Calculated properties

Experimentally, Ni2SiO4 (Fd-3m) has a highest zone-centre phonon of 848 cm⁻¹ (Raman). We ran r2SCAN+U on Ni2SiO4 olivine (remark: without LO-TO splitting) and found that its top optical phonon is 963 cm⁻¹.

When AlCuNiZr (P6_3mc) is calculated with PBEsol (remark: without LO-TO splitting), the top optical phonon is 340 cm⁻¹.

When SrLiBO3 (P2_1/c) is calculated with r2SCAN (remark: without LO-TO splitting), the top optical phonon is 1311 cm⁻¹.

We ran HSE06 on Pd2In3 (P-3m1) (+2.4% uniaxial strain along [0001]) (remark: doubtful: the k-mesh, or the interpolation on it, may be too coarse; without LO-TO splitting) and found that its top optical phonon is 169 cm⁻¹.

When CuGaAl4Se8 (P-42m) is calculated with r2SCAN (remark: without LO-TO splitting), the top optical phonon is 423 cm⁻¹.

When InSrLa2 (P4/mmm) is calculated with HISS+SOC (remark: without LO-TO splitting), the top optical phonon is 111 cm⁻¹.

We ran r2SCAN on ZrRhPdAg (Pmmm) (remark: without LO-TO splitting) and found that its top optical phonon is 209 cm⁻¹.

We ran PET-OMat-S (machine-learned potential) on CrRbSe2 (R3m) (remark: without LO-TO splitting) and found that its top optical phonon is 248 cm⁻¹.

We ran PET-OMAD-S (machine-learned potential) on B4N3P (Amm2) (remark: without LO-TO splitting) and found that its top optical phonon is 1102 cm⁻¹.

We ran MACE-MPA-0 (machine-learned potential) on ZnAuLaCa (F-43m) (remark: without LO-TO splitting) and found that its top optical phonon is 142 cm⁻¹.

When C2H3CuO2 (P2_1/m) is calculated with r2SCAN+rVV10 (remark: has imaginary modes; without LO-TO splitting), the top optical phonon is 3173 cm⁻¹.

When RhLiNa2H6 (P-3m1) (biaxially strained by +0.8% in the (0001) plane) is calculated with PET-MAD-S 1.6 (machine-learned potential) (remark: without LO-TO splitting), the top optical phonon is 1875 cm⁻¹.

We ran r2SCAN on BaCaSnSb2 (Cmc21) (remark: without LO-TO splitting) and found that its top optical phonon is 207 cm⁻¹.

When Ag2LaMg (R-3m) is calculated with PET-OMAD-S (machine-learned potential) (remark: without LO-TO splitting), the top optical phonon is 223 cm⁻¹.

We ran PBEsol on Ti2ZnAl3 (Cmmm) (remark: without LO-TO splitting) and found that its top optical phonon is 341 cm⁻¹.

When Ag2ZnPbSe4 (I-4) is calculated with LDA (remark: without LO-TO splitting), the top optical phonon is 215 cm⁻¹.